formula  symmetry  measured  functional  result
chalcopyrite copper aluminum diselenide  -  -  r2SCAN meta-GGA  absolute value of the nuclear quadrupole coupling constant of aluminum 0.580 MHz; max. NQR freq. (Al) 0.174 MHz; selenium electric field gradient (V_zz) -10.2 ×10²¹ V/m²; asymmetry parameter of the electric field gradient at Se 0.82
monoclinic Sr2Ni2ZrS5  C2/m  -  r2SCAN meta-GGA  absolute value of the nuclear quadrupole coupling constant of nickel 32.4 MHz; max. NQR freq. (Ni) 16.4 MHz; zirconium electric field gradient (V_zz) -5.91 ×10²¹ V/m²; asymmetry parameter of the electric field gradient at Zr 0.84; absolute value of the nuclear quadrupole coupling constant of zirconium 25.1 MHz; max. NQR freq. (Zr) 6.83 MHz
MgRuBi  P4/nmm  -  r2SCAN meta-GGA  absolute value of the nuclear quadrupole coupling constant of ruthenium 19.6 MHz; max. NQR freq. (Ru) 5.88 MHz; bismuth electric field gradient (V_zz) -32.5 ×10²¹ V/m²; asymmetry parameter of the electric field gradient at Bi 0.00; absolute value of the nuclear quadrupole coupling constant of bismuth 332 MHz; max. NQR freq. (Bi) 55.3 MHz
orthorhombic Y2NiRuZn  Imm2  -  r2SCAN meta-GGA  absolute value of the nuclear quadrupole coupling constant of zinc 24.2 MHz; max. NQR freq. (Zn) 6.98 MHz
orthorhombic Cu2OF2  Ibam  -  r2SCAN+U  absolute value of the nuclear quadrupole coupling constant of oxygen 2.34 MHz; max. NQR freq. (O) 0.670 MHz; fluorine electric field gradient (V_zz) 5.96 ×10²¹ V/m²; asymmetry parameter of the electric field gradient at F 0.23
Ca2GaAl3  R-3m  -  r2SCAN meta-GGA  absolute value of the nuclear quadrupole coupling constant of gallium 11.0 MHz; max. NQR freq. (Ga) 5.48 MHz; aluminum electric field gradient (V_zz) 1.17 ×10²¹ V/m²; asymmetry parameter of the electric field gradient at Al 0.43; absolute value of the nuclear quadrupole coupling constant of aluminum 4.15 MHz; max. NQR freq. (Al) 1.20 MHz
monoclinic Rb2KAcCl6  P2_1/c  -  r2SCAN+rVV10  absolute value of the nuclear quadrupole coupling constant of potassium 0.950 MHz; max. NQR freq. (K) 0.520 MHz; actinium electric field gradient (V_zz) 4.17 ×10²¹ V/m²; asymmetry parameter of the electric field gradient at Ac 0.60
diopside (calcium magnesium metasilicate)  -  quadrupole coupling 2.1 MHz (for Mg, for ²⁵Mg, by magic-angle-spinning NMR, on a powder)  r2SCAN meta-GGA  absolute value of the nuclear quadrupole coupling constant of magnesium 1.66 MHz; max. NQR freq. (Mg) 0.450 MHz; silicon electric field gradient (V_zz) -4.79 ×10²¹ V/m²; asymmetry parameter of the electric field gradient at Si 0.48
hexagonal Ba3Sr3Sb2N2  P6_3/mmc  -  r2SCAN+rVV10  absolute value of the nuclear quadrupole coupling constant of strontium 153 MHz; max. NQR freq. (Sr) 25.4 MHz; nitrogen electric field gradient (V_zz) -0.166 ×10²¹ V/m²; asymmetry parameter of the electric field gradient at N 0.00; absolute value of the nuclear quadrupole coupling constant of nitrogen 0.082 MHz; max. NQR freq. (N) 0.062 MHz
cubic Ni2Zn3Si  Fd-3m  -  r2SCAN meta-GGA  absolute value of the nuclear quadrupole coupling constant of zinc 16.6 MHz; max. NQR freq. (Zn) 4.87 MHz; silicon electric field gradient (V_zz) -5.23 ×10²¹ V/m²; asymmetry parameter of the electric field gradient at Si 0.00
orthorhombic HfPt2Zn  Pmmn  -  r2SCAN meta-GGA  absolute value of the nuclear quadrupole coupling constant of zinc 4.21 MHz; max. NQR freq. (Zn) 1.16 MHz
orthorhombic SrMg5Ge2  Immm  -  r2SCAN meta-GGA  absolute value of the nuclear quadrupole coupling constant of germanium 12.5 MHz; max. NQR freq. (Ge) 2.08 MHz
BaAuSb  P63/mmc  -  r2SCAN+rVV10  absolute value of the nuclear quadrupole coupling constant of antimony 343 MHz; max. NQR freq. (Sb) 103 MHz
orthorhombic SrPdGa  Pbcm  -  r2SCAN meta-GGA  absolute value of the nuclear quadrupole coupling constant of palladium 158 MHz; max. NQR freq. (Pd) 46.8 MHz; gallium electric field gradient (V_zz) -6.47 ×10²¹ V/m²; asymmetry parameter of the electric field gradient at Ga 0.29; absolute value of the nuclear quadrupole coupling constant of gallium 26.7 MHz; max. NQR freq. (Ga) 13.6 MHz
tetragonal TaNb2As  I-4  -  r2SCAN meta-GGA  absolute value of the nuclear quadrupole coupling constant of arsenic 48.0 MHz; max. NQR freq. (As) 25.2 MHz
tetragonal YAg2Ge2  I4/mmm  -  r2SCAN meta-GGA  absolute value of the nuclear quadrupole coupling constant of germanium 22.3 MHz; max. NQR freq. (Ge) 3.71 MHz